DFT results

Task: estimate the r2SCAN+rVV10 result for Ta7Se12 (space group C2/m, no. 12).
Answer: magnetization M 0.03 μ_B/atom

Task: estimate the r2SCAN result for Sr2MnUS5 (space group Cmc21, no. 36).
Answer: magnetization M 0.00 μ_B/atom

Task: estimate the r2SCAN result for Fe2CoNi3 (space group P2/m, no. 10) (on the lattice of Fe2CoPt3).
Answer: magnetization M 1.76 μ_B/atom

Task: estimate the r2SCAN result for AuTc(PO4)2 (space group P-1).
Answer: magnetization M 0.17 μ_B/atom

In the lab, GdCrO4 (I41/amd) shows a saturation moment per atom of 1.312 μB (powder, 4 K, SQUID magnetometry at 9 T).
Q: What does r2SCAN+U give for gadolinium chromate(V) (space group I4122, no. 98)?
A: The magnetization M is 1.33 μ_B/atom.

Q: What does r2SCAN give for BaCaPtAs2 (space group C2/m, no. 12)?
A: The magnetization M is 0.00 μ_B/atom.

Q: What does r2SCAN+rVV10 give for LaBi3O6 (space group P1, no. 1)?
A: The magnetization M is 0.00 μ_B/atom.

Q: What does HSE06 give for Ca3Cu12MgSn16O48 (space group Fmm2, no. 42) (remark: the magnetic order is undecided)?
A: The magnetization M is 0.15 μ_B/atom.

Q: What does r2SCAN+rVV10 give for Ba5PdHf4O14 (space group P4/m, no. 83)?
A: The magnetization M is 0.00 μ_B/atom.

Q: What does r2SCAN give for Ce4OS4Cl2 (space group Cmc21)?
A: The magnetization M is 0.36 μ_B/atom.

Task: estimate the r2SCAN+U result for CuTi2(PO4)3 (space group Cc, no. 9).
Answer: magnetization M 0.00 μ_B/atom

Q: What does r2SCAN give for SnB4S7 (space group Pmn21)?
A: The magnetization M is 0.00 μ_B/atom.

Task: estimate the r2SCAN+U result for MnRhO4 (space group P-421m, no. 113).
Answer: magnetization M 0.00 μ_B/atom

Task: estimate the r2SCAN+U result for SrNi2(AsO4)2 (space group I41cd, no. 110).
Answer: magnetization M 0.00 μ_B/atom

Task: estimate the PBEsol+SOC result for Nb3Co2Ga3 (space group P-62m).
Answer: magnetization M 0.21 μ_B/atom

Q: What does r2SCAN give for teepleite (Na2[B(OH)4]Cl)?
A: The magnetization M is 0.00 μ_B/atom.